{"formula": "SnLaF7", "sg": "P21/c", "case": "electrons", "xc": "r2SCAN+SOC", "S (900 K, doping 1e+18 cm⁻³) [μV/K]": -622, "S (900 K, doping 1e+19 cm⁻³) [μV/K]": -424, "S (900 K, doping 1e+20 cm⁻³) [μV/K]": -230, "S (900 K, doping 1e+21 cm⁻³) [μV/K]": -55}
{"formula": "AlZn2La6", "sg": "Immm", "xc": "DFT-r2SCAN", "5d-projected electron count per La site in the occupied bands": 2.4, "E_F-referenced center of mass of the occupied La 5d partial DOS [eV]": -1.15, "4f-projected electron count per La site in the occupied bands": 0.1, "E_F-referenced center of mass of the occupied La 4f partial DOS [eV]": -0.75, "3d-projected electron count per Zn site in the occupied bands": 9.9, "E_F-referenced center of mass of the occupied Zn 3d partial DOS [eV]": -7.21}
{"formula": "WN", "sg": "P63mc", "xc": "PET-OMAD-S (machine-learned potential)", "mean atomic volume [Å³ per atom]": 10.0, "experiment": "WN (P-6m2): volume = 10.23 Å³/atom (diffraction)"}
{"formula": "Bi7Ga16CrS32", "sg": "I4", "xc": "DFT-r2SCAN", "remark": "the magnetic order is undecided", "net magnetization [Bohr magnetons per atom]": 0.05}
{"formula": "Rb2TlAs", "sg": "P21/m", "xc": "r2SCAN+rVV10", "bulk modulus B_0 [GPa]": 17}
{"formula": "In4YBa3", "sg": "P4/mmm", "xc": "DFT-r2SCAN", "average Bader volume of Ba [Å^3]": 30.7, "average Bader volume of Y [Å^3]": 19.6, "average Bader volume of In [Å^3]": 42.5}
{"formula": "2H-WS2", "sg": "P63/mmc", "case": "Tm_{W} defect", "xc": "DFT-HSE06", "remark": "further charges may be stable; 4f levels left out", "(0/-) acceptor level above the valence band [eV]": 0.21, "(0/-) acceptor level below the conduction band [eV]": 1.45}
{"formula": "Po3Bi2", "sg": "R-3m", "xc": "r2SCAN+D4", "mean atomic volume [Å³ per atom]": 37.0}
{"formula": "Co2CdP2", "sg": "I4/mmm", "case": "+0.75% isotropic strain within the (100) plane", "xc": "MACE-MPA-0 (machine-learned potential)", "remark": "without LO-TO splitting", "highest-frequency Γ mode without LO–TO splitting [cm-1]": 385}
{"formula": "ZrHf2GeO8", "sg": "I-42m", "xc": "DFT-r2SCAN", "one-dimensional rms displacement of Hf atoms at 0 K [Å]": 0.029, "one-dimensional rms displacement of Zr atoms at 0 K [Å]": 0.032, "one-dimensional rms displacement of Ge atoms at 0 K [Å]": 0.033, "one-dimensional rms displacement of O atoms at 0 K [Å]": 0.054}
{"formula": "Li2CdC2O6", "sg": "R-3", "xc": "r2SCAN+SOC", "spin-orbit-induced spin splitting in the valence band [meV]": 0.00, "valence-band spin-splitting coefficient α [eV Å]": 0.00, "conduction band spin-splitting energy [meV]": 0.00, "CB spin-splitting coefficient α [eV Å]": 0.00}
{"formula": "Mo2WO6", "sg": "P42nm", "xc": "r2SCAN+U", "mean atomic volume [Å³ per atom]": 11.7}
{"formula": "CdPd5Se", "sg": "P4/mmm", "xc": "DFT-r2SCAN", "partial DOS of Pd 4d states at E_F per eV and Pd atom": 0.29, "partial DOS of Cd 4d states at E_F per eV and Cd atom": 0.005, "partial DOS of Se 4p states at E_F per eV and Se atom": 0.48}
{"formula": "WSi2N4", "sg": "P63/mmc", "xc": "DFT-r2SCAN", "modulus of rigidity [GPa]": 83, "E [GPa]": 199}
{"formula": "CoZr3B7", "sg": "Cmcm", "xc": "DFT-r2SCAN", "mean imaginary dielectric constant ε₂ due to interband transitions at wavelengths of 800 to 2500 nm": 33}
{"formula": "HfZr14Ta", "sg": "Amm2", "xc": "DFT-r2SCAN", "ω_p [eV]": 2.32, "square root of the mean-square Fermi velocity [×10⁵ m/s]": 2.07, "ρ_0λ product [×10⁻¹⁶ Ω m²]": 20.5, "min. plasma freq. [eV]": 2.02, "maximum plasma frequency [eV]": 2.52, "product of resistivity and electron mean free path along the most favourable axis [×10⁻¹⁶ Ω m²]": 17.9}
{"formula": "TaBaKS4", "sg": "P21/m", "xc": "r2SCAN+rVV10", "mean energy of the filled sulfur 3p states measured from the valence band edge [eV]": -1.55}
{"formula": "Ba3Ga4Si2", "sg": "C2/m", "xc": "DFT (LDA)", "remark": "doubtful: it includes the strain energy of another functional's geometry", "enthalpy of formation [eV/atom]": -0.49}
{"formula": "Cs3VO(CO3)(O2)2", "sg": "Cm", "case": "at 300 K", "xc": "DFT-r2SCAN", "cutoff frequency for 50% of the phonon heat transport [cm-1]": 25, "cutoff frequency for 90% of the phonon heat transport [cm-1]": 65}
{"formula": "CuK2Br2Cl2", "sg": "Fmmm", "xc": "r2SCAN+rVV10", "net magnetization [Bohr magnetons per atom]": 0.00}
{"formula": "In5ZnMg8", "sg": "I-4", "xc": "DFT-r2SCAN", "partial DOS of Zn 3d states at E_F per eV and Zn atom": 0.005, "partial DOS of In 5s states at E_F per eV and In atom": 0.097, "partial DOS of In 5p states at E_F per eV and In atom": 0.54}
{"formula": "TiSr2KCl8", "sg": "P2/m", "xc": "r2SCAN+U+rVV10 shifted to the HSE06 gap", "refractive index at 589 nm at 28° to the c axis": 1.69, "real part of the refractive index at 589 nm with the electric field 28° off the a axis": 1.72, "refractive index along the b axis at 589 nm": 1.73}
{"formula": "InGe2NbO8", "sg": "I-4m2", "xc": "DFT-r2SCAN", "maximum polar LO phonon wavenumber [cm-1]": 898}
{"formula": "ScMgSn4", "sg": "I4/mcm", "xc": "DFT-r2SCAN", "hyperbolic window width [eV]": 0.00, "mean imaginary dielectric constant ε₂ due to interband transitions at wavelengths of 800 to 2500 nm": 50}
{"formula": "La2Ni3Zn", "sg": "Fmmm", "xc": "DFT-r2SCAN", "partial DOS of La 5d states at E_F per eV and La atom": 1.02, "partial DOS of La 4f states at E_F per eV and La atom": 0.090, "partial DOS of Ni 3d states at E_F per eV and Ni atom": 0.76, "partial DOS of Zn 3d states at E_F per eV and Zn atom": 0.017}
{"formula": "Ni2TaZr3", "sg": "Fmm2", "xc": "DFT-r2SCAN", "optical reflectivity R at 450 nm [%]": 53, "optical reflectivity R at 550 nm [%]": 63, "optical reflectivity R at 633 nm [%]": 65, "optical reflectivity R at 650 nm [%]": 65}
{"formula": "CrBaO4", "sg": "I41/a", "case": "-1.5% [100] uniaxial strain", "xc": "DD-RSH-CAM", "calculated direct gap E_g,dir [eV]": 5.614, "experiment": "unstrained CrBaO4 (Pnma): band gap = 2.6 eV"}
{"formula": "Pmc21 ScAlN2(010) [wurtzite (10-10)] on Cmcm SnSe(010)", "xc": "r2SCAN+rVV10", "work per unit area to separate the interface into two free surfaces [J/m²]": 1.27, "shortest film–substrate distance [Å]": 2.19, "interface dipole potential step ΔV [eV]": -1.50}
{"formula": "Pa3Tl2Se8", "sg": "C2/m", "xc": "r2SCAN+rVV10", "total spin magnetic moment with spin-orbit coupling [μB per formula unit]": 0.82}
{"formula": "V6Mn5Ga", "sg": "Immm", "xc": "r2SCAN+SOC", "MCA constant [MJ/m³]": 0.049, "magnetic anisotropy energy (MAE) [meV per magnetic atom]": 0.0045}
{"formula": "PdCuCsF5", "sg": "Imma", "xc": "r2SCAN+U", "average Bader volume of Cs [Å^3]": 35.4, "average Bader volume of Cu [Å^3]": 8.7, "average Bader volume of Pd [Å^3]": 18.1, "average Bader volume of F [Å^3]": 14.1}
{"formula": "α-Al2O3", "sg": "R-3c", "case": "(Y_{Al} + V_{Al}) complex", "xc": "PBE0", "remark": "Y_Al–v_Al(+2) can rearrange into a lower defect; the host may rearrange around Y_Al–v_Al(+2); Y_Al–v_Al can rearrange into a lower defect; v_Al(+2) can rearrange into a lower defect; the host may rearrange around v_Al(+2); v_Al can rearrange into a lower defect", "pairing energy ((Y_{Al}-V_{Al}) (q = +2) from Y_{Al} (q = 0) + V_{Al} (q = +2), positive = bound) [eV]": 0.87}